Reported measurements

## PrSF (P4/nmm, 6 atoms per cell, diffraction)
Experimental results
unit cell volume: 108.8 Å³

## Mg2Y (hexagonal, hP12, P63/mmc, 12 atoms per cell)
Experimental results
unit cell volume: 309.5 Å³

## CeS (NaCl type, Fm-3m, Z = 4)
Experimental results
unit cell volume: 193.1 Å³

## C4H10N2S (P21/c, 68 atoms per cell, 100 K, diffraction)
Experimental results
unit cell volume: 626.4 Å³